Crystal & Space group & Method & Remark & Result & lab value \\
\hline
LiO & C2/m & DFT (r2SCAN) & - & maximum local moment m_max 0.90 μ_B; magnetization 0.62 T; energy of the lowest non-ferromagnetic order relative to the ferromagnetic state 9 meV per magnetic atom & - \\
Ti6Sn2N & P-3m1 & DFT (r2SCAN) & the magnetic order is undecided & maximum local moment m_max 0.23 μ_B; magnetization 0.00 T; spin polarization ratio at the Fermi energy (absolute value) 0.00 %; energy of the lowest non-ferromagnetic order relative to the ferromagnetic state -3 meV per magnetic atom & - \\
monoclinic BaMnSbSe4 & P2_1/c & DFT (r2SCAN) & - & maximum local moment m_max 4.23 μ_B; magnetization 0.00 T; spin polarization ratio at the Fermi energy (absolute value) 0.00 %; energy of the lowest non-ferromagnetic order relative to the ferromagnetic state -55 meV per magnetic atom & - \\
cubic MnCu4Sn & F-43m & DFT (r2SCAN) & - & maximum local moment m_max 4.25 μ_B; magnetization 0.00 T; spin polarization ratio at the Fermi energy (absolute value) 0.00 %; energy of the lowest non-ferromagnetic order relative to the ferromagnetic state -60 meV per magnetic atom & ordered moment 4.7 μB (for Mn, at 22 K, by neutron diffraction) \\